Computed values

Q: What does r2SCAN+rVV10 give for Th3O4S2 (Pnma)?
A: The theoretical energy gap is 2.5 eV.

Task: estimate the HSE result for Cs2Te3 (Cmc21).
Answer: theoretical energy gap 1.2 eV

Q: What does HSE give for HgInAlTe4 (I-4)?
A: The theoretical energy gap is 1.5 eV.

Q: What does GGA-PBEsol give for BaNiAs (P63/mmc)?
A: The theoretical energy gap is 0.0 eV.

Task: estimate the HSE result for Ba2AcN2Cl (P-3m1).
Answer: theoretical energy gap 1.4 eV

Q: What does r2SCAN+rVV10 give for Cs3ScCl6 (I4/m)?
A: The theoretical energy gap is 4.5 eV.

Task: estimate the GGA-PBE result for MoSiC2 (P63mc) (using the ZrSiC2 cell parameters).
Answer: theoretical energy gap 0.0 eV

Q: What does HSE06+D3 give for InAsTe2 (R-3m)?
A: The theoretical energy gap is 0.0 eV.

Q: What does PBE0@PBE give for InGaAl2N4 (I-4)?
A: The theoretical energy gap is 3.9 eV.

Task: estimate the DD-r2SCANH with spin-orbit coupling result for I-copper tungsten sulfide.
Answer: theoretical energy gap 2.8 eV
As measured, Cu2WS4 (I-42m) has a band gap of 2.1 eV (powder, diffuse reflectance).

Task: estimate the vdW-DF2 result for 3R delafossite YCuO2.
Answer: theoretical energy gap 3.0 eV
As measured, YCuO2 (phase not stated) has an optical gap of 3.5 eV.

Task: estimate the GGA-PBEsol result for lithium calcium germanate (I-42m) (+4.5% (001) biaxial strain, out-of-plane dimension fixed).
Answer: theoretical energy gap 3.7 eV

Q: What does r2SCAN+rVV10 give for ScHO (F-43m)?
A: The theoretical energy gap is 3.4 eV.

Task: estimate the r2SCAN+rVV10 result for AuInP2S6 (P-31c).
Answer: theoretical energy gap 0.9 eV

Task: estimate the HSE result for GeMg2Se3(11-20) surface (P-3m1) (3.9 Å slab).
Answer: theoretical energy gap 3.0 eV

Q: What does GGA-PBE give for TlAgTe (P63/mmc)?
A: The theoretical energy gap is 0.0 eV.